First-principles data

compound & symmetry & system & functional & result & experiment \\
\hline
SrHg2F8 & I422 & - & r2SCAN meta-GGA & C$_{v}$(50 K) 79 J/(mol K); C$_{v}$(100 K) 150 J/(mol K); C$_{v}$(200 K) 218 J/(mol K); C$_{v}$(298 K) 244 J/(mol K); C$_{v}$(600 K) 266 J/(mol K); C$_{v}$(1000 K) 272 J/(mol K) & - \\
Rh$_{3}$Te$_{2}$ & Ibam & - & r2SCAN meta-GGA & convex hull distance ΔE$_{hull}$ 32 meV atom⁻¹; atomisation energy per atom 4.46 eV atom⁻¹; N(E$_{F}$) 0.67 per eV per atom; γ$_{band}$ 7.85 mJ/(mol K²); density ρ 10.22 g/cm^3; formation energy with SOC -0.271 eV atom⁻¹ & - \\
G-phase Ni$_{16}$Hf$_{6}$Si$_{7}$ & - & - & r2SCAN meta-GGA & C$_{v}$(50 K) 119 J/(mol K); C$_{v}$(100 K) 357 J/(mol K); C$_{v}$(200 K) 577 J/(mol K); C$_{v}$(298 K) 650 J/(mol K); C$_{v}$(600 K) 705 J/(mol K); C$_{v}$(1000 K) 716 J/(mol K) & - \\
NbNaO$_{2}$ & P6$_{3}$/mmc & - & r2SCAN meta-GGA & vibrational contribution to the entropy at 50 K 1.2 J/(mol K); vibrational contribution to the entropy at 100 K 10.0 J/(mol K); vibrational contribution to the entropy at 200 K 37.6 J/(mol K); vibrational contribution to the entropy at 298 K 64.8 J/(mol K); vibrational contribution to the entropy at 600 K 125.2 J/(mol K); vibrational contribution to the entropy at 1000 K 174.0 J/(mol K) & - \\
Ti$_{3}$C$_{2}$N & I4/mmm & - & DFT (PBEsol) & lowest optical phonon frequency at Γ (imaginary shown as negative) 257.5 1/cm; isotropically averaged linear thermal expansion coefficient (TEC) at 300 K 5.904 10⁻⁶/K; Grüneisen parameter at 300 K 1.649; isobaric heat capacity C$_{p}$ at T = 300 K 105.78 J/(mol K); S(298.15 K) 79.02 J/(mol K) & - \\
AuLi$_{2}$As & Cmcm & - & r2SCAN meta-GGA & convex hull distance ΔE$_{hull}$ 0.0 meV atom⁻¹; atomisation energy per atom 3.00 eV atom⁻¹; N(E$_{F}$) 0.03 per eV per atom; γ$_{band}$ 0.24 mJ/(mol K²); density ρ 6.74 g/cm^3; formation energy with SOC -0.643 eV atom⁻¹ & - \\
InRh$_{2}$Ca & P4/mmm & - & r2SCAN meta-GGA & convex hull distance ΔE$_{hull}$ 53 meV atom⁻¹; atomisation energy per atom 4.33 eV atom⁻¹; N(E$_{F}$) 0.39 per eV per atom; γ$_{band}$ 3.68 mJ/(mol K²); density ρ 8.55 g/cm^3 & - \\
TiScN$_{2}$ & P4/mmm & - & PBEsol+DMFT & γ$_{el}$ 3.164 mJ/(mol K²) & - \\
Ag2GeS3 & Cmc21 & element: Ag & r²SCAN, harmonic & first phonon band gap edge ratio from r2SCAN (upper/lower, 1 when there is no gap) 1.15; zero-point energy (r2SCAN) 33.0 meV atom⁻¹; vibrational entropy S$_{vib}$ at 298 K (r2SCAN) 228.0 J/(mol K); mean vibration frequency of silver atoms with the r²SCAN meta-GGA 65 1/cm; r²SCAN average force constant of silver 43 N/m; square root of the one-axis MSD of silver atoms at 0 K calculated with the r²SCAN functional 0.0596 Å & standard entropy = 239.1 J/(mol K) (298 K, EMF) \\
Y$_{4}$C$_{3}$ & I$\bar{4}$3d & - & r2SCAN meta-GGA & vibrational contribution to the entropy at 50 K 14.7 J/(mol K); vibrational contribution to the entropy at 100 K 53.2 J/(mol K); vibrational contribution to the entropy at 200 K 124.6 J/(mol K); vibrational contribution to the entropy at 298 K 180.6 J/(mol K); vibrational contribution to the entropy at 600 K 291.9 J/(mol K); vibrational contribution to the entropy at 1000 K 378.7 J/(mol K) & - \\
Ag2HgSnTe3S & Cm & - & r²SCAN+rVV10 & vibrational contribution to the entropy at 50 K 96.0 J/(mol K); vibrational contribution to the entropy at 100 K 188.0 J/(mol K); vibrational contribution to the entropy at 200 K 308.0 J/(mol K); vibrational contribution to the entropy at 298 K 384.0 J/(mol K); vibrational contribution to the entropy at 600 K 520.8 J/(mol K); vibrational contribution to the entropy at 1000 K 622.4 J/(mol K) & - \\
SnAg$_{3}$Y$_{2}$S$_{6}$ & C2/m & - & r2SCAN meta-GGA & convex hull distance ΔE$_{hull}$ 53 meV atom⁻¹; atomisation energy per atom 4.27 eV atom⁻¹; N(E$_{F}$) 0.17 per eV per atom; γ$_{band}$ 4.9 mJ/(mol K²); density ρ 5.29 g/cm^3; formation energy with SOC -1.110 eV atom⁻¹ & - \\
PtTi$_{2}$ & I4/mmm & - & r²SCAN, quasi-harmonic to first order, at constant pressure, with the electrons' part, if any & heat capacity at constant pressure at 300 K (r2SCAN) 72.0 J/(mol K) & - \\
Sr2Pd3Sn4Bi & P-4m2 & - & r2SCAN meta-GGA & convex hull distance ΔE$_{hull}$ 112 meV atom⁻¹; atomisation energy per atom 3.71 eV atom⁻¹; N(E$_{F}$) 0.37 per eV per atom; γ$_{band}$ 8.8 mJ/(mol K²); density ρ 7.76 g/cm^3; formation energy with SOC -0.570 eV atom⁻¹ & - \\
RuTaSi & P$\bar{6}$2m & - & r2SCAN meta-GGA & convex hull distance ΔE$_{hull}$ 31 meV atom⁻¹; atomisation energy per atom 6.99 eV atom⁻¹; N(E$_{F}$) 0.72 per eV per atom; γ$_{band}$ 5.07 mJ/(mol K²); density ρ 11.78 g/cm^3; formation energy with SOC -0.680 eV atom⁻¹ & RuTaSi (Ima2): Sommerfeld coefficient = 7.86 mJ/(mol K²) (at low temperatures, from the heat capacity, on a polycrystal) \\
AlHg$_{2}$CuS$_{4}$ & I$\bar{4}$ & - & r2SCAN meta-GGA & C$_{v}$(50 K) 65.6 J/(mol K); C$_{v}$(100 K) 112.8 J/(mol K); C$_{v}$(200 K) 163.2 J/(mol K); C$_{v}$(298 K) 180.8 J/(mol K); C$_{v}$(600 K) 194.4 J/(mol K); C$_{v}$(1000 K) 197.6 J/(mol K) & - \\
BiIn$_{15}$ & P$\bar{6}$m2 & - & r2SCAN meta-GGA & atomisation energy per atom 2.36 eV atom⁻¹; N(E$_{F}$) 0.47 per eV per atom; γ$_{band}$ 17.8 mJ/(mol K²); density ρ 7.44 g/cm^3; formation energy with SOC 0.023 eV atom⁻¹ & - \\
TiCr$_{2}$Na$_{2}$S$_{6}$ & C2/m & - & r2SCAN meta-GGA & vibrational contribution to the entropy at 50 K 19 J/(mol K); vibrational contribution to the entropy at 100 K 78 J/(mol K); vibrational contribution to the entropy at 200 K 201 J/(mol K); vibrational contribution to the entropy at 298 K 295 J/(mol K); vibrational contribution to the entropy at 600 K 476 J/(mol K); vibrational contribution to the entropy at 1000 K 614 J/(mol K) & - \\
V4C2SSe & P-6m2 & - & PBEsol+DMFT & γ$_{el}$ 16.568 mJ/(mol K²) & - \\
TaHfN$_{2}$ & Pbcm & - & r²SCAN, harmonic & first phonon band gap edge ratio from r2SCAN (upper/lower, 1 when there is no gap) 1.91; zero-point energy (r2SCAN) 65.2 meV atom⁻¹; vibrational entropy S$_{vib}$ at 298 K (r2SCAN) 80.8 J/(mol K) & - \\
Al$_{2}$Ni$_{4}$TiSc & P4/mmm & - & r2SCAN meta-GGA & convex hull distance ΔE$_{hull}$ 0.0 meV atom⁻¹; atomisation energy per atom 4.95 eV atom⁻¹; N(E$_{F}$) 0.62 per eV per atom; γ$_{band}$ 11.68 mJ/(mol K²); density ρ 6.08 g/cm^3 & - \\
GeNb$_{2}$C$_{2}$Sn & I$\bar{4}$m2 & - & PBEsol+DMFT & γ$_{el}$ 12.636 mJ/(mol K²) & - \\
CoLa$_{6}$Te$_{2}$ & P$\bar{6}$2m & - & r²SCAN+rVV10 & convex hull distance ΔE$_{hull}$ 37 meV atom⁻¹; atomisation energy per atom 4.74 eV atom⁻¹; N(E$_{F}$) 0.77 per eV per atom; γ$_{band}$ 16.38 mJ/(mol K²); density ρ 7.11 g/cm^3; formation energy with SOC -0.804 eV atom⁻¹ & - \\
Ca$_{2}$PI & R$\bar{3}$m & - & r²SCAN+rVV10 & vibrational contribution to the entropy at 50 K 18.0 J/(mol K); vibrational contribution to the entropy at 100 K 52.0 J/(mol K); vibrational contribution to the entropy at 200 K 105.6 J/(mol K); vibrational contribution to the entropy at 298 K 142.0 J/(mol K); vibrational contribution to the entropy at 600 K 209.6 J/(mol K); vibrational contribution to the entropy at 1000 K 260.0 J/(mol K) & - \\